Crystal & Space group & System & Method & Result & experiment \\
\hline
RbSn$_{3}$SbTe$_{5}$ & No. 8 & - & r2SCAN & net magnetization 0.00 μB/atom & - \\
wurtzite CdS & P63mc & at 4 GPa & PET-OMat-S (machine-learned potential) & average volume per atom 24.5 Å³/atom & CdS (P63mc) at ambient pressure: volume 25.12 Å³/atom (diffraction) \\